Calculations on cubic La4Mn6O19 [I23, #197] with r2SCAN+U yield a V/N of 12 Å³/atom.
With PBEsol, we obtain for tetragonal HfTiZrPd [P4mm, #99] a V/N of 18 Å³/atom.
With r2SCAN+rVV10, we obtain for monoclinic GdPuBr6 [C2, #5] a V/N of 36 Å³/atom.
Calculations on Nb2AsP [Imm2] with BEEF-vdW yield a V/N of 17 Å³/atom.
With r2SCAN, we obtain for monoclinic BiNiO3 (bismuth nickelate) [P2_1/c, #14] a V/N of 11 Å³/atom.
With r2SCAN+rVV10, we obtain for monoclinic Ag2RhSiSe5 [C2/m, #12] a V/N of 24 Å³/atom.
Calculations on antiperovskite La3InN (+1.5% biaxial strain in the (001) plane) with r2SCAN yield a V/N of 28 Å³/atom. Experimentally, unstrained La3InN (Pm-3m) has a volume of 26.96 Å³/atom (diffraction).
With r2SCAN, we obtain for orthorhombic MgV2O6 (magnesium metavanadate) [Amm2, #38] a V/N of 15 Å³/atom. As measured, MgV2O6 (C2/m) has a volume of 11.28 Å³/atom (diffraction).
With r2SCAN+rVV10, we obtain for triclinic C13H18N2O7 [P1, #1] a V/N of 9 Å³/atom. In experiments on it, the volume is 9.02 Å³/atom (diffraction).
Calculations on cubic Cs2NaInH6 [Fm-3m, #225] (at 1.5 GPa) with OFR2 yield a V/N of 16 Å³/atom.
Calculations on triclinic CsRb2OsBr8 [P-1, #2] with r2SCAN+rVV10 yield a V/N of 34 Å³/atom.
With r2SCAN, we obtain for trigonal KAgZrF6 [P312, #149] a V/N of 18 Å³/atom.
With PBEsol, we obtain for tetragonal Pt5NiPdSi2 [I-4m2, #119] (+1% biaxial strain in the (001) plane) a V/N of 16 Å³/atom.
Calculations on trigonal Eu2YbN2 [P-3m1, #164] with r2SCAN+rVV10 yield a V/N of 19 Å³/atom.
With r2SCAN+rVV10, we obtain for triclinic K2TlRuCl6 [P-1, #2] a V/N of 28 Å³/atom.
With LDA, we obtain for orthorhombic MgAgPdZn [Pmmm, #47] a V/N of 15 Å³/atom.
Calculations on tetragonal Ca7Ge3N2 [I4/mmm, #139] with r2SCAN yield a V/N of 23 Å³/atom.
With MACE-MPA-0 (machine-learned potential), we obtain for monoclinic Pd10ZnAg [C2/m, #12] a V/N of 16 Å³/atom.
With r2SCAN+rVV10, we obtain for tetragonal CeEuO2Br2 [P4mm, #99] a V/N of 20 Å³/atom.
With r2SCAN+rVV10, we obtain for Fr2PaCl6 [P-3m1] a V/N of 33 Å³/atom.
Calculations on orthorhombic MgZr3PdPt2Al2 [Amm2, #38] with r2SCAN yield a V/N of 18 Å³/atom.
Calculations on orthorhombic Nb4Si [Cmcm, #63] with r2SCAN yield a V/N of 17 Å³/atom.
Calculations on orthorhombic Na2FeS2 [Ibam, #72] with r2SCAN yield a V/N of 20 Å³/atom.
Calculations on monoclinic PbCdSn2Te4 [P2/m, #10] with HSE06 yield a V/N of 32 Å³/atom.
With PET-OMAD-S (machine-learned potential), we obtain for orthorhombic Cu6GaGe [Pmm2, #25] a V/N of 12 Å³/atom.
With r2SCAN, we obtain for rhombohedral Y2GaSe [R-3m, #166] a V/N of 25 Å³/atom.
Calculations on triclinic BaLaZnNbO6 [P1, #1] with r2SCAN yield a V/N of 13 Å³/atom.
Calculations on monoclinic Cd4Hg2Se2Te3S [C2, #5] with HSE06 yield a V/N of 32 Å³/atom.
Calculations on trigonal Sr6Pt2Au [P-31m, #162] with r2SCAN+rVV10 yield a V/N of 38 Å³/atom.
With PBEsol, we obtain for orthorhombic MgNaN [Ama2, #40] a V/N of 17 Å³/atom.
Calculations on trigonal TiTaNbMo6 [P312, #149] (-1.5% biaxial strain in the (0001) plane) with PBEsol yield a V/N of 16 Å³/atom.
Calculations on Ba8RhPd2 [C2/m] with r2SCAN+rVV10 yield a V/N of 47 Å³/atom.